DFT results

NdIr2Si2 [P4/nmm] by DFT (r2SCAN) => mean atomic volume 17.2 Å³ per atom
NiAu2GaO4 (nickel gold gallium oxide) [P-3m1] by r2SCAN+U => mean atomic volume 11.8 Å³ per atom
Al2TlKAs4S10 [P1] by DFT (r2SCAN) => mean atomic volume 25.7 Å³ per atom
Mg4GaSn4 intermetallic [I4/mmm] by DFT (r2SCAN) => mean atomic volume 23.1 Å³ per atom
ZnAu2GeTe4 [I-42m] by hybrid DFT (HSE06) => mean atomic volume 30.1 Å³ per atom
ZrS3 (zirconium sulfide) [P21/m], -1.5% uniaxial deformation along [010] by HSE06+D3(BJ) => mean atomic volume 19.6 Å³ per atom
delta′-NbN [P63/mmc] by DFT (r2SCAN) => mean atomic volume 10.7 Å³ per atom [lab value: volume 10.55 Å³/atom (diffraction)]
La2CuGa intermetallic [Pmm2] by mBEEF => mean atomic volume 23.9 Å³ per atom
Ni2Rh3Cu intermetallic [C2/c] by DFT (r2SCAN) => mean atomic volume 12.6 Å³ per atom
Y2Zn6In intermetallic [P-3m1] by DFT (r2SCAN) => mean atomic volume 18.6 Å³ per atom
Sr2Pt2Al intermetallic [Immm] by rev-vdW-DF2 => mean atomic volume 23.9 Å³ per atom
In4Bi intermetallic [C2/m] by r2SCAN+rVV10 => mean atomic volume 27.6 Å³ per atom
Y4Mn3Co3Al2 intermetallic [C2/m] by DFT (r2SCAN) => mean atomic volume 18.3 Å³ per atom
Li3Mn2(HP2O7)(P2O7) [P1] by r2SCAN+U => mean atomic volume 11.6 Å³ per atom
TiBN2 [Pca21] by DFT (r2SCAN) => mean atomic volume 7.8 Å³ per atom
thiospinel Rh2CuS4 by DFT (r2SCAN) => mean atomic volume 16.8 Å³ per atom [lab value: volume 16.76 Å³/atom (diffraction)]
Na4CaBi2 intermetallic [P21/m] by HSE06+D3 => mean atomic volume 27.4 Å³ per atom
YAl3N4 (yttrium aluminum nitride) [R3m] by vdW-DF => mean atomic volume 12.7 Å³ per atom
RhSb2 [P21/c], -1.2% uniaxial strain along [100] by DFT (PBEsol) => mean atomic volume 21.5 Å³ per atom [lab value: unstrained RhSb2 (P21/c): volume 21.58 Å³/atom (diffraction)]
MgNa2GeO4 [Pc] by DFT (r2SCAN) => mean atomic volume 13.3 Å³ per atom
Y6Pt5Au [Cmmm] by DFT (r2SCAN) => mean atomic volume 21.4 Å³ per atom
Ba2YCr2F11 (barium yttrium chromium fluoride) [P32] by r2SCAN+U => mean atomic volume 14.7 Å³ per atom
KSb5S8 [Pc] by hybrid DFT (HSE06) => mean atomic volume 27.9 Å³ per atom
Co2Ni3Ru3 [Immm] by DFT (PBEsol) => mean atomic volume 11.5 Å³ per atom